Computed values

r2SCAN+rVV10 run on C9H13Cl3N2O (P-1) finished: ΔE_hull = 263 meV per atom, cohesive energy per atom = 4.38 eV atom⁻¹, density = 1.47 g/cm³
r2SCAN+rVV10 run on PS (P21/c) finished: ΔE(VB1–VB2) = 0.11 eV
r2SCAN run on Na3Tm2ScSe6 (C2/m) finished: electron band mass = 0.65 mₑ
HSE06+D3 run on PbThO4 (P2/c) finished: volume = 13.8 Å3/atom
r2SCAN+rVV10 with HSE06 band edges run on Bi4SnS7 (P-3m1), vacancy on the S sublattice, site 2d at 1/3 2/3 0.92 (remark: further charges may be stable) finished: (+2/+1) thermodynamic transition level above the valence band edge = 1.07 eV, (+2/+1) thermodynamic transition level below the conduction band edge = 0.00 eV, (+1/0) thermodynamic transition level above the valence band edge = 1.07 eV, (+1/0) thermodynamic transition level below the conduction band edge = 0.00 eV
r2SCAN run on BaPdF5 (C2/c) finished: average Bader volume of Ba = 23.2 Å^3, average Bader volume of Pd = 12.4 Å^3, average Bader volume of F = 13.5 Å^3
r2SCAN with HSE06 band edges run on lithium niobate-type MgTiO3, Ti-on-Mg antisite, in the growth that favours it most finished: formation energy (charge +2, Fermi level at VBM) = -7.56 eV, formation energy (charge +1, Fermi level at VBM) = -3.73 eV, formation energy (charge 0, Fermi level at VBM) = 0.50 eV, formation energy (charge -1, Fermi level at VBM) = 4.92 eV
r2SCAN run on BaAl2(CN2)4 (P21212) finished: heat of formation = -0.64 eV atom⁻¹
r2SCAN run on NiAgSb2 (P-3m1) finished: real permittivity ε′ at 633 nm = -8.9, Im(ε) at 633 nm = 24
r2SCAN run on Th2Hg (I4/mcm), (312) surface finished: γ_surf = 1.13 J m⁻²
r2SCAN+rVV10 run on Sr2CuO2Cl2 (I4/mmm) finished: Cu spin magnetic moment ms = 0.50 μB [experiment: ordered moment = 0.34 μB (K2NiF4 type, single crystal, for Cu, 10 K, neutron diffraction)]
r2SCAN+U run on Cu2Mg3(PO4)3 (C2/c) finished: heat of formation = -2.51 eV atom⁻¹
HSE06 run on SrAl4Te7 (Pmn21) finished: theoretical band gap Eg = 2.42 eV
r2SCAN+U run on NdMnO3 (Pnma) finished: vibrational free energy at 50 K = 60 meV per atom, vibrational free energy at 100 K = 58 meV per atom, vibrational free energy at 200 K = 49 meV per atom, vibrational free energy at 298 K = 32 meV per atom, vibrational free energy at 600 K = -58 meV per atom, vibrational free energy at 1000 K = -233 meV per atom
PBEsol run on Al4SiC4 (P63mc), at 4.5 GPa finished: theoretical minimum vertical band gap = 1.690 eV [experiment: Al4SiC4 (hexagonal wurtzite-type Al4SiC4, P63mc) at ambient pressure: smallest direct gap = 3.2 eV (phase modulated spectroscopic ellipsometry)]
r2SCAN+U run on Ca4FeO5 (C2/m) finished: avg. on-site spring constant k of Ca = 162 N/m, avg. on-site spring constant k of Fe = 102 N/m, avg. on-site spring constant k of O = 127 N/m
r2SCAN+U run on Ag3CoF6 (P21/c) finished: pressure derivative of the band gap = -13.6 meV/GPa, theoretical V(dE_g/dV) = 0.76 eV, theoretical derivative of the smallest direct gap with respect to ln V = 1.34 eV, fractional change in magnetic moment per fractional change in volume = 0.02, modulus of hydrostatic compression = 55.5 GPa
r2SCAN run on Zr4IrCu (P4/mmm) finished: Drude plasma energy ħΩ_p = 3.39 eV, r.m.s. Fermi speed = 3.67 ×10⁵ m/s, ρ0λ product = 17.1 ×10⁻¹⁶ Ω m², plasma frequency along the direction where it is lowest = 2.45 eV, maximum Drude plasma frequency = 3.78 eV, ρ0λ along the best axis = 14.2 ×10⁻¹⁶ Ω m²
r2SCAN run on V4CrRu (Cmmm) finished: average imaginary part of the interband relative permittivity (800–2500 nm) = 46
r2SCAN+U shifted to the HSE06 gap run on CoP4O12 (P-1) finished: RI at 589 nm (47° from the c axis) = 1.71, refractive index at 589 nm in a direction 45° from the b axis = 1.80, RI at 589 nm (45° from the c axis) = 3.01
r2SCAN with HSE06 band edges run on β-K2SO4-type Ba2SiO4, As dopant on a Si site, in the growth that favours it most finished: formation energy for EF in the middle of the band gap = 0.18 eV
r2SCAN run on Y2B3C2(111) surface (Cmmm), B-terminated, with YC beneath finished: Δz of surface B (positive away from the slab center) = -0.33 Å
MACE-MPA-0+D3(BJ) (machine-learned potential) run on ordered SiS0.5Se1.5 (C2/m) finished: heat of formation = -0.50 eV atom⁻¹
r2SCAN run on amorphous Hf42Al29Zr20La9 oxynitride with 13% N (remark: a learned potential made the glass) finished: zero-frequency dielectric constant = 17.7